First-principles data

Calculations on tellurantimony (antimony(III) telluride) with BLYP (remark: it relaxed far from the starting structure) yield a high-frequency dielectric constant ε_∞ of 14.9. In the lab, it shows an electronic permittivity of 32.5 (along c).
Calculations on Y4GeTe3 (Cmmm) with r2SCAN+rVV10 yield a plasma frequency ω_p of 3.49 eV, a root mean square (RMS) electron velocity on the Fermi surface of 5.91 ×10⁵ m/s, a ρλ of 24.9 ×10⁻¹⁶ Ω m², a minimum plasma energy ħω_p of 3.43 eV, a max. plasma freq. of 3.61 eV and a best-axis ρλ of 24.0 ×10⁻¹⁶ Ω m².
With r²SCAN, we obtain for NiAuBi2 (P-3m1) an optical absorption per unit volume of a small spherical particle in water between 400 and 700 nm of 11 μm²/μm³ and an optical absorption per unit volume of a small spherical particle in water between 700 and 1350 nm of 3.2 μm²/μm³.
Calculations on Ca5PaN5 (C2/m) with r²SCAN yield an electron m* at 15° relative to [101] of 0.45 m0, an electron m* at 13° relative to [10−1] of 0.46 m0 and an effective mass of electrons along the crystallographic b axis of 0.60 m0.
Calculations on RbAg2TiF8 (P-1) with r2SCAN shifted to the HSE06 gap yield a refractive index (589 nm, 12° from c) of 1.16, an index of refraction at 8° to the a-axis for a wavelength of 589 nm of 1.62 and a refractive index at 589 nm nearly normal to the ac plane of 1.76.
Calculations on the Y-Ni-Rh compound Y2NiRh (Pmmn) (2:2 superlattice) with PBEsol yield an enthalpy of formation of -0.5 eV per atom.
Calculations on Ba4MnTa3O12 (barium manganese tantalum oxide) (Im-3m) with r2SCAN+U yield a ⟨q_Bader⟩(Ba) of 1.58 e, a ⟨q_Bader⟩(Mn) of 1.54 e, a ⟨q_Bader⟩(Ta) of 2.84 e and a ⟨q_Bader⟩(O) of -1.36 e.
With r²SCAN, we obtain for the Mg-Ru-Zn compound Mg6RuZn12 (R-3) a mean Bader basin volume V_Bader of Mg of 6.3 Å3, a mean Bader basin volume V_Bader of Ru of 26.7 Å3 and a mean Bader basin volume V_Bader of Zn of 20.7 Å3.
Calculations on RbSnCl2F (P2_1/m) with r2SCAN+rVV10 shifted to the HSE06 gap yield an E_onset (direct absorption, α = 1/μm) of 4.26 eV, a computed onset energy in excess of the band gap E_g of 0.31 eV, an E_onset (direct absorption, α = 10/μm) of 4.69 eV, a direct-transition absorption coefficient α(589 nm) of 0.00 per μm and an ideal solar conversion efficiency of a 0.5 micron thick PV cell without phonon-assisted absorption of 0.0 %.
Calculations on the Y-Ni-Sn compound Y2Ni2Sn (Immm) with PBEsol + SOC yield a superconducting gap parameter Δ of 0.023 meV, a London penetration length of 65 nm, a coherence length of 2500 nm, a renormalized Sommerfeld coefficient γ_0(1 + λ_ep) of 11 mJ/(K² mol of formula units), a total DOS at the Fermi level (both spins) of 0.66 per eV per atom and an unscreened plasma energy ħω_pl of 3.6 eV.
With r²SCAN, we obtain for the Ca-Zr-Ir compound CaZrIr2 (P4/mmm) an absolute value of eQV_zz/h at the zirconium nucleus of 3.92 MHz and a maximum zirconium nuclear quadrupole resonance (NQR) frequency of 1.18 MHz.
Calculations on CaY3Se4 (calcium yttrium selenide) (Pm-3m) with Meep, on r2SCAN yield a wire grid polarizer contrast ratio at 248 nm of 32.4 dB and a WGP transmittance at 248 nm of 44 %.
With r2SCAN + SOC, we obtain for C5H8NO3PS (P2_1/c) a spin splitting ΔE_VB of 0.00 meV, a coefficient α of the SOC-induced valence-band spin splitting of 0.00 eV Å, a magnitude of the conduction-band spin splitting of 0.00 meV and a conduction-band spin-splitting coefficient α of 0.00 eV Å.
With r²SCAN, we obtain for the Ni-Zr-In compound Ni2ZrIn (P6_3/mmc) a net magnetic moment μ of 0.0 Bohr magnetons per atom.
Calculations on the Sc-Ni-Ga compound ScNiGa2 (Cmcm) with r²SCAN yield a real permittivity ε′ at 633 nm of -2.2 and an Im(ε) at 633 nm of 20.
Calculations on Na2MgSi (sodium magnesium silicide) (P6_3/mmc) (temperature: 600, bands: hse06, carriers: holes, doping: 19) with AMSET without the carriers' screening of phonons (r2SCAN's bands fitted to HSE06's, with spin-orbit coupling) yield a p-type carrier mobility at 600 K computed with AMSET of 28 cm² V⁻¹ s⁻¹, an AMSET hole mobility along the second-best axis at 600 K of 41 cm² V⁻¹ s⁻¹, a polar optical phonon (POP) fraction of intrinsic hole scattering at 600 K of 80 %, a polar optical phonon scattering rate of holes in the pure crystal at 600 K of 80.2 per ps, an AMSET-calculated mobility at 600 K for a hole concentration of 10¹⁹ cm⁻³ of 25 cm² V⁻¹ s⁻¹ and an AMSET-predicted p-type electrical conductivity at a carrier density of 10¹⁹ cm⁻³ and T = 600 K of 60 S/cm.
Calculations on the In0.4375Ga0.5625As0.5625P0.4375/AlGaAs (Al content 43.75%) interface, pseudomorphic on AlP0.6875Sb0.3125(001) with HSE06 + SOC yield a conduction-band edge of Al0.4375Ga0.5625As above that of In0.4375Ga0.5625As0.5625P0.4375 of 0.465 eV, a valence-band edge of In0.4375Ga0.5625As0.5625P0.4375 above that of Al0.4375Ga0.5625As of 0.119 eV, a computed E_g(In0.4375Ga0.5625As0.5625P0.4375) of 1.264 eV and a computed E_g(Al0.4375Ga0.5625As) of 1.848 eV.
Calculations on CrB-type YGe (Cmcm) ((001) plane strained biaxially by -1.6%) with WC yield an electronic density of states near the Fermi level (within about 0.2 eV) of 0.537 states/eV per atom and a Fermi velocity averaged over the Fermi surface of 4.327 10⁵ m/s.
With r2SCAN+rVV10 with HSE06 band edges, we obtain for a Ti-on-Sn antisite defect (TiSn) in TiSnO3 (titanium tin oxide) (P2_1/m) a (0/2-) transition level above the valence band of 2.50 eV, a (0/2-) transition level below the conduction band of 0.58 eV, a (2-/3-) triple acceptor level above the valence band of 2.58 eV and a (2-/3-) triple acceptor level below the conduction band of 0.50 eV.
With r2SCAN+D3(BJ)-ATM, we obtain for In substituting for Cu (InCu) in Pt-Cu-Al compound Pt2CuAl (P4/mmm) (1 in every 8 substituted) an energy of substitution of 0.2 eV.
With r2SCAN+rVV10, for the best-conducting or the mean polarisation, we obtain for Sr2TaNb4O9 (strontium tantalum niobium oxide) (P4/mmm) (remark: above a zero of ε1 at 0.88 eV that is too damped to count) a lowest plasmon energy ħω_p (highest-conductivity or averaged polarization) of 2.53 eV.
With r2SCAN+rVV10, we obtain for the Ba-Sr-Au compound BaSrAu (I4mm) an interband ε_2 at 0.5 eV of 16, an interband ε_2 at 0.75 eV of 21, an interband ε_2 at 1 eV of 22, an interband ε_2 at 1.25 eV of 24, an interband ε_2 at 1.5 eV of 18 and an interband ε_2 at 2 eV of 9.1.
With r²SCAN, we obtain for AIS (R-3m) (temp. 300 K) a frequency at 50% cumulative lattice thermal conductivity of 59 cm⁻¹ and a frequency at 90% cumulative lattice thermal conductivity of 155 cm⁻¹.
Calculations on the Mg-In-Zr-Cu compound MgInZr8Cu2 (I4/mmm) with r2SCAN-L yield an enthalpy of formation of -0.1 eV per atom.